According to r²SCAN, Eu3Cr2O7 [I4/mmm, No. 139] has a magnetic moment per atom of 0.00 μ_B/atom.

Experimentally, TaB2 (P6/mmm) has a resistivity of 14 μΩ cm (295 K, handbook value). At the r²SCAN level, AlB2-type TaB2 shows an electron-phonon resistivity at 300 K of 11.7 μΩ cm.

At the GGA-PBEsol level, AuAg2In [P-3m1, No. 164] (remark: without LO-TO splitting) shows a highest Γ-point phonon frequency of 169 cm-1.

At the mBJ level, ordered Ga0.5Al0.5P [P3m1, No. 156] shows a directional harmonic mean hole mass ⟨1/mh*⟩⁻¹ of 0.397 m0.